First-principles data

- monoclinic Pt2CrSe6 [C2/m, #12]: r2SCAN + SOC magnetocrystalline anisotropy energy per unit volume 0.85 MJ/m³, magnetocrystalline anisotropy (MCA) 1.0 meV per magnetic atom, spin magnetization 0.16 T
- monoclinic KMnSnI5 [C2/c, #15]: r2SCAN + SOC magnetocrystalline anisotropy energy per unit volume 0.011 MJ/m³, magnetocrystalline anisotropy (MCA) 0.023 meV per magnetic atom
- tetragonal Hf3NbFe4 [P4/mmm, #123]: r2SCAN + SOC magnetocrystalline anisotropy energy per unit volume 1.00 MJ/m³, magnetocrystalline anisotropy (MCA) 0.19 meV per magnetic atom
- tetragonal Cd4MnSe5 [I-4, #82]: r2SCAN + SOC magnetocrystalline anisotropy energy per unit volume 0.011 MJ/m³, magnetocrystalline anisotropy (MCA) 0.019 meV per magnetic atom
- Fe3Sn2 [Pnma]: r2SCAN + SOC magnetocrystalline anisotropy energy per unit volume 0.80 MJ/m³, magnetocrystalline anisotropy (MCA) 0.14 meV per magnetic atom, anisotropy field 1.9 T, magnetic hardness parameter √(K/(μ₀M_s²)) 0.93, upper bound on (BH)_max 232 kJ/m³, spin magnetization 1.08 T [measured: Fe3Sn2 (R-3m): net moment 1.18 μB/atom (roughly, at 5 K)]
- orthorhombic LaHfFe10 [Pmmm, #47]: r2SCAN + SOC magnetocrystalline anisotropy energy per unit volume 1.41 MJ/m³, magnetocrystalline anisotropy (MCA) 0.15 meV per magnetic atom, anisotropy field 2.3 T, magnetic hardness parameter √(K/(μ₀M_s²)) 0.85, upper bound on (BH)_max 488 kJ/m³, spin magnetization 1.57 T
- tetragonal Mn2MoAl [P4/mmm, #123]: r2SCAN + SOC magnetocrystalline anisotropy energy per unit volume 0.38 MJ/m³, magnetocrystalline anisotropy (MCA) 0.068 meV per magnetic atom, anisotropy field 0.88 T, magnetic hardness parameter √(K/(μ₀M_s²)) 0.64, upper bound on (BH)_max 227 kJ/m³, spin magnetization 1.07 T
- cubic K2CaVCl6 [Fm-3m, #225]: r2SCAN + SOC magnetocrystalline anisotropy energy per unit volume -0.0031 MJ/m³, magnetocrystalline anisotropy (MCA) -0.0052 meV per magnetic atom
- double perovskite Ba2MnMoO6 [Fm-3m]: r2SCAN + SOC magnetocrystalline anisotropy energy per unit volume -0.056 MJ/m³, magnetocrystalline anisotropy (MCA) -0.048 meV per magnetic atom
- LaMn2C2 [I4/mmm]: r2SCAN + SOC magnetocrystalline anisotropy energy per unit volume 2.14 MJ/m³, magnetocrystalline anisotropy (MCA) 0.43 meV per magnetic atom, anisotropy field 9.3 T, magnetic hardness parameter √(K/(μ₀M_s²)) 2.84, upper bound on (BH)_max 67 kJ/m³, spin magnetization 0.58 T
- C6H8FeKN3O10 [P2/c]: r2SCAN + SOC magnetocrystalline anisotropy energy per unit volume 0.30 MJ/m³, magnetocrystalline anisotropy (MCA) 0.56 meV per magnetic atom
- triclinic YFe2O4 [P-1, #2]: r2SCAN + SOC magnetocrystalline anisotropy energy per unit volume 1.60 MJ/m³, magnetocrystalline anisotropy (MCA) 0.44 meV per magnetic atom
- orthorhombic CrMnPt2 [Pmmm, #47]: r2SCAN + SOC magnetocrystalline anisotropy energy per unit volume 0.32 MJ/m³, magnetocrystalline anisotropy (MCA) 0.057 meV per magnetic atom
- tetragonal LaCr4N4 [I4/m, #87]: r2SCAN + SOC magnetocrystalline anisotropy energy per unit volume 0.89 MJ/m³, magnetocrystalline anisotropy (MCA) 0.14 meV per magnetic atom
- rhombohedral CrSiSe3 [R-3, #148]: r2SCAN + SOC magnetocrystalline anisotropy energy per unit volume -0.052 MJ/m³, magnetocrystalline anisotropy (MCA) -0.036 meV per magnetic atom
- tetragonal TiFeIn5 [P4/mmm, #123]: r2SCAN + SOC magnetocrystalline anisotropy energy per unit volume -1.11 MJ/m³, magnetocrystalline anisotropy (MCA) -1.0 meV per magnetic atom